Computed values

Mg3Pb4S3Se4 in R3m, no. 160 by LDA (remark: doubtful: the gap is so narrow that the bands may be inverted) => electron band mass 0.28 m_e
rhodium diselenide in Pnnm, no. 58 by r2SCAN => 450 nm reflectance 47 %, 550 nm reflectance 43 %, 633 nm reflectance 41 %, 650 nm reflectance 39 %
AgCuO2 in C2/m, no. 12, substitutional nitrogen on the oxygen site by r²SCAN with HSE06 band edges (remark: further charges may be stable) => trap level Et − Ev (+/-) 0.11 eV, trap depth Ec − Et (+/-) 0.78 eV
Ba3SrNb2O9 in P63/m by r2SCAN => electron Fröhlich coupling constant 5.28, e⁻ polaron binding energy 293 meV, effective longitudinal optical phonon frequency 51 meV
rock-salt HfN in Fm-3m by vdW-DF3-opt2 (remark: without LO-TO splitting) => highest optical phonon frequency at Γ 495 cm-1
TiHf2TaSe8 in C2/m, P substituting for Se (next to 1 Hf and 2 Ta), 1 in 24 by r²SCAN+D3(BJ) => near-Fermi-level density of states (DOS, window half-width ≈ 0.4 eV) 0.323 states/eV per atom
Ba6Au5Sb in Immm, no. 71 by r2SCAN => density of states at the Fermi level 0.74 per eV per atom
Ca5P3F(10-10) surface in P63/mcm, no. 193, outermost layer P, subsurface Ca, from the bulk band edges by r2SCAN => E_vac − E_VBM 4.00 eV
SrTiSiO5 in C2/c, no. 15, titanium antisite on the strontium site by r²SCAN with HSE06 band edges (remark: further charges may be stable) => zero-phonon line for hole capture in charge state +1 2.83 eV, dFC (hole capture, initial charge state +1) 1.26 eV, ⟨ħω⟩ (h⁺ capture, initial q = +1) 60 meV, classical NMP hole-capture barrier (initial charge state +1) 0.48 eV, peak emission energy Eem for hole capture at charge +1 (if radiative) 1.56 eV, emission linewidth at 300 K for hole capture by the +1 charge state 0.72 eV
hexagonal gallium nitride by PBEsol => elastic constant C33 382 GPa, elastic constant C44 91.5 GPa, elastic constant C66 108 GPa; vs experiment: C33 398 GPa (single crystal, 300 K), C44 105 GPa (single crystal, 300 K), C66 123 GPa (wurtzite, single crystal, bulk)
RbCr2RhO8 in C2/m, no. 12 by r²SCAN shifted to the HSE06 gap => calculated absorption onset relative to the band gap 0.23 eV, direct absorption onset at α = 10 μm⁻¹ 2.40 eV, direct absorption coefficient at 589 nm 0.00 per μm, photovoltaic efficiency limit of a 0.5 μm film from direct optical transitions 13.6 %
tantalum disulfide in R-3m, no. 166 by r²SCAN+rVV10 => minimum optical phonon frequency ω_min at the Γ point (imaginary modes negative) 223.3 cm-1
magnesium sulfate in F-43m, no. 216 by HSE06 => calculated lowest direct bandgap 7.06 eV, calculated electronic band gap Eg with SOC included 7.05 eV
Ag2ZnAl in P4/mmm, no. 123 by r2SCAN => Vzz(Al) 0.18 ×10²¹ V/m², EFG asymmetry (Al) 0.00, magnitude of e²qQ/h at the Al site 0.633 MHz, Al NQR frequency ν_NQR (highest line) 0.190 MHz
Y6FeBi2 in P-62m by r²SCAN+rVV10 => partial DOS of Y 4d states at EF per eV and Y atom 0.72, partial DOS of Fe 3d states at EF per eV and Fe atom 0.53, partial DOS of Bi 6s states at EF per eV and Bi atom 0.008, partial DOS of Bi 6p states at EF per eV and Bi atom 0.085
MgZn3Se4 in I-42m, F on Se's site by r²SCAN with HSE06 band edges => trap level Et − Ev (+/-) 2.16 eV, trap depth Ec − Et (+/-) 0.52 eV
Zn3MoN4 in I-42m by PET-OMat-S (machine-learned potential) => elastic constant C44 81.48 GPa, Hill-averaged Poisson ratio 0.303, polycrystalline longitudinal sound velocity 6.126 km s⁻¹, transverse wave speed cT in a polycrystalline solid 3.259 km s⁻¹, θD from the mean sound velocity 468.0 K
Ni7ZnSb2As2 in I4/mmm, no. 139 by r2SCAN => real dielectric function ε1(633 nm) -8.3, optical dielectric constant (imaginary part, 633 nm) 18
CaFeB in P4/nmm, no. 129 by r²SCAN+rVV10 => 400–700 nm absorption cross section per volume of a sphere in water in the small-particle limit 24 μm²/μm³, 700–1350 nm absorption cross section per volume of a sphere in water in the small-particle limit 11 μm²/μm³
Fe2CoGa in F-43m, (110) surface, ending in Fe2CoGa over Fe2CoGa by r2SCAN => mean in-plane tensile surface stress 2.2 N/m
CsGeBiI6 in P-31m by RS-DDH+SOC => calculated E_gap 0.50 eV
Ru3Al2B2 in Cmmm by r2SCAN => volume 11.1 Å³/atom
L10 FeNi in P4/mmm, -2.4% uniaxial strain along [001] by PBEsol+SOC => net spin moment 1.61 μB/atom; vs experiment: unstrained Fe0.5Ni0.5 (alloy, Fm-3m): saturation moment per atom 1.69 μB (experimental value quoted from Swartzendruber et al.)
Ga2AsTe in R-3m, no. 166 by PET-MAD-S 1.6 (machine-learned potential) => elastic constant C44 36.40 GPa, Hill-averaged Poisson ratio 0.271, polycrystalline longitudinal sound velocity 4.125 km s⁻¹, transverse wave speed cT in a polycrystalline solid 2.310 km s⁻¹, θD from the mean sound velocity 274.7 K